Simulation summary

## HfMnCo (Imma)
r²SCAN results
bulk modulus: 139 GPa

## CaLa8Ir4 (C2/m)
r²SCAN results
bulk modulus: 35 GPa

## TlGaAl<sub>3</sub>As<sub>5</sub> (Imm2)
SevenNet-0 (machine-learned potential) results
bulk modulus: 59 GPa

## NbO-type WN
r²SCAN results
bulk modulus: 374 GPa
observed: WN (P-6m2): bulk modulus 342 GPa (powder, hydrostatic volume compression)

## ScNi4Al3 (R-3m)
r²SCAN results
bulk modulus: 154 GPa

## Hg<sub>2</sub>CdZnS<sub>4</sub> (I-4)
r2SCAN+rVV10 results
bulk modulus: 67 GPa

## Cu<sub>2</sub>AlTlSe<sub>4</sub> (I-4)
PBEsol results
bulk modulus: 64 GPa

## Hf2Nb3WN6 (Amm2)
SevenNet-0 (machine-learned potential) results
bulk modulus: 296 GPa

## TaNb<sub>2</sub>Pt<sub>3</sub> (Pmma)
r²SCAN results
bulk modulus: 253 GPa

## CrRhPd₆ (No. 123)
PBEsol results
remark: not the ground state; doubtful
bulk modulus: 201 GPa

## GaZr<sub>3</sub>N<sub>2</sub> (P6<sub>3</sub>/mmc)
r²SCAN results
bulk modulus: 181 GPa

## Ba4PtCu3 (Amm2)
r²SCAN results
bulk modulus: 20 GPa

## SrCu<sub>3</sub>Mn<sub>4</sub>O<sub>12</sub> (Im-3)
r2SCAN+U results
bulk modulus: 213 GPa

## TaMoRhPt (Pmmm)
PET-OMat-S (machine-learned potential) results
bulk modulus: 242 GPa

## AlTaNi<sub>2</sub> (P4/mmm)
r²SCAN results
bulk modulus: 201 GPa

## Ta<sub>4</sub>NbV<sub>2</sub> (Cmmm)
PBEsol results
bulk modulus: 201 GPa

## Mg<sub>4</sub>Pt<sub>3</sub>AuGa<sub>2</sub> (C2)
PET-OMat-S (machine-learned potential) results
bulk modulus: 91 GPa

## FeGa2O4 (Imma)
r2SCAN+U+rVV10 results
bulk modulus: 206 GPa

## SrCa<sub>3</sub>S<sub>4</sub> (Cmmm)
PET-MAD-S 1.6 (machine-learned potential) results
bulk modulus: 57 GPa

## Sc<sub>4</sub>SiS<sub>2</sub> (Cmcm)
r²SCAN results
bulk modulus: 95 GPa

## Mg<sub>3</sub>HgO<sub>2</sub>F<sub>4</sub> (C2/m)
r²SCAN results
bulk modulus: 60 GPa

## TiFe<sub>4</sub>Al<sub>8</sub> (I4/mmm), at p = 5 GPa
r²SCAN results
remark: doubtful
bulk modulus: 149 GPa

## Tm(OH)<sub>2</sub>Cl (Pnma)
r2SCAN+rVV10 results
bulk modulus: 66 GPa

## Sr<sub>2</sub>Mn(CO<sub>3</sub>)F<sub>5</sub> (P2<sub>1</sub>/c)
r2SCAN+U results
bulk modulus: 55 GPa